{"compound": "Sn2Pb2S2TeSe", "space_group": "Pm", "system": "+2.4% uniaxial strain along [100], other dimensions held", "method": "rVV10", "lowest zone-center optical phonon frequency (negative if imaginary) [cm^-1]": 21.64}
{"compound": "As1 Bi1 Ca4 O1", "space_group": "No. 107", "method": "DFT-r2SCAN", "electron effective mass [m0]": 0.31}
{"compound": "film of Au (111) on orthorhombic perovskite-type LaInO3 (001)", "method": "r2SCAN+rVV10", "interfacial separation [Å]": 2.29}
{"compound": "I4/m Ba2CaWO6(110) on Fm-3m PbS(100)", "method": "r2SCAN+rVV10", "ideal work of separation [J m⁻²]": 1.06, "closest atomic contact across the interface [Å]": 2.33, "interfacial dipole shift [eV]": -2.12}
{"compound": "Bi4 S3 Se3", "space_group": "No. 26", "method": "DFT-HSE06", "calculated direct band gap [eV]": 1.68}
{"compound": "S3 Se1 W2", "space_group": "No. 8", "method": "r2SCAN+D3(BJ)", "remark": "doubtful", "electron effective mass [m0]": 0.54}
{"compound": "C2 Ge2 Ti1 W3", "space_group": "No. 156", "method": "DFT-PBEsol", "E_form [eV/atom]": -0.2}
{"compound": "C15H13FO3S", "space_group": "P-1", "method": "r2SCAN+rVV10", "electron effective mass along [100] [m0]": 1.5}
{"compound": "B2 W3", "space_group": "No. 127", "method": "DFT-r2SCAN", "net magnetic moment μ [μB per atom]": 0.0}
{"compound": "B4 Mn3", "space_group": "No. 71", "method": "DFT-PBEsol", "minority-spin electron-phonon coupling constant λ": 0.49, "minority-spin transport electron-phonon coupling constant": 0.52}
{"compound": "Ta", "space_group": "Im-3m", "method": "LAK", "average volume per atom [Å³ per atom]": 19, "lab value": "volume = 18.01 Å³/atom (diffraction)"}
{"compound": "Cd1 Mg3 O4", "space_group": "No. 12", "method": "DFT-PBEsol", "static dielectric constant κ": 14}